First-principles data

Q: What does DFT (r2SCAN) give for Ta$_{2}$VCoB$_{4}$ (Amm2)?
A: The shear modulus is 191.9 GPa and the Young's modulus E is 467 GPa.

Q: What does PET-OMAD-S (machine-learned potential) give for beta-SrSi2 (I41/amd)?
A: The frequency of the lowest Γ-point optical mode (negative values denote imaginary frequencies) is 119.6 cm^-1.

Q: What does r2SCAN, of the electrons alone, at long wavelengths give for TlSbO$_{3}$ (P$\bar{3}$1c)?
A: The double refraction is 0.055 and the refraction index is 2.060.

Task: estimate the DFT (r2SCAN) result for Y$_{4}$Sn$_{3}$ (I$\bar{4}$3d).
Answer: average volume per atom 29 Å³/atom

Q: What does r2SCAN+rVV10 give for CsCu$_{4}$S$_{3}$ (P4/mmm)?
A: The lowest principal plasma energy is 0.68 eV, the α$_{sol}$ (flat surface) is 77 %, the plasmonic FOM (−Re ε/Im ε) at 633 nm is 0.00 and the power reflection coefficient at 633 nm is 16 %.

Q: What does r2SCAN+rVV10 with independent particles and r2SCAN+rVV10's gap give for PdInGaTe4 (I-4) (gap: own, wavelength: 589, thickness: 500)?
A: The IPA optical dielectric constant is 12.59.

Task: estimate the DFT (r2SCAN) result for RbNbMoO$_{6}$ (R3m).
Answer: calculated electronic band gap 2.4 eV

Q: What does DFT (PBE) give for CaY$_{3}$H$_{6}$ (P$\bar{3}$m1)?
A: The average volume per atom is 14 Å³/atom.

Q: What does hybrid DFT (HSE06) give for Ba$_{2}$LuBiO$_{6}$ (Fm$\bar{3}$m)?
A: The calculated smallest direct gap is 3.45 eV.

Q: What does r2SCAN+rVV10 give for K$_{2}$Cd(SeO$_{4}$)$_{2}$·2H$_{2}$O (P$\bar{1}$)?
A: The average volume per atom is 13 Å³/atom.
As measured, it has a volume of 13.14 Å³/atom (diffraction).

Task: estimate the DFT (r2SCAN) result for ZrTiCo$_{4}$ (R$\bar{3}$m).
Answer: crystal density 7.84 g/cm³, formation energy with respect to competing phases 63 meV/atom, cohesion energy 5.10 eV per atom and density of states at the Fermi energy 0.60 per eV per atom

Q: What does HSE06 with spin-orbit coupling give for Tl$_{2}$Se$_{3}$(PF$_{6}$)$_{2}$ (P1)?
A: The fraction of the CBM spin texture along a single axis (HSE06) is 100 %, the overall uniaxial spin fraction at the conduction band minimum in HSE06 is 100 %, the valley splitting energy at the top of the valence band with the HSE06 hybrid functional is 0.000 meV and the E$_{g}$^dir − E$_{g}$ (HSE06+SOC) is 0.10 eV.